Simulation summary

When Na2MgPdH6 in P4/mmm is calculated with r2SCAN, the cell volume per atom is 10.2 Å³ per atom.
When PbSn4S5 in C2/m is calculated with PET-OMat-S (machine-learned potential), the cell volume per atom is 25.4 Å³ per atom.
When Y2RhPt in Pmc2_1 is calculated with r2SCAN, the cell volume per atom is 21.6 Å³ per atom.
In experiments on unstrained TiCo3 (Pm-3m), the volume is 11.80 Å³/atom (diffraction). When L12 TiCo3 ((110)-plane biaxial strain: -2.4%) is calculated with PBEsol (remark: doubtful: the cells may be in different spin or electronic states, so their differences needn't come from the stated change), the cell volume per atom is 10.7 Å³ per atom.
We ran r2SCAN on Ru4Hf3Si in Im-3m and found that its cell volume per atom is 15.6 Å³ per atom.
Measurements on ZnO (P63mc) find a volume of 11.90 Å³/atom (293 K, diffraction). We ran r2SCAN+rVV10 on zinc-blende ZnO and found that its cell volume per atom is 11.7 Å³ per atom.
When Sc2IrRuCo4C2 in I4/mmm is calculated with PET-OMat-S (machine-learned potential), the cell volume per atom is 12.0 Å³ per atom.
When Np2Rh2Al in P4/mbm is calculated with PBEsol, the cell volume per atom is 18.8 Å³ per atom.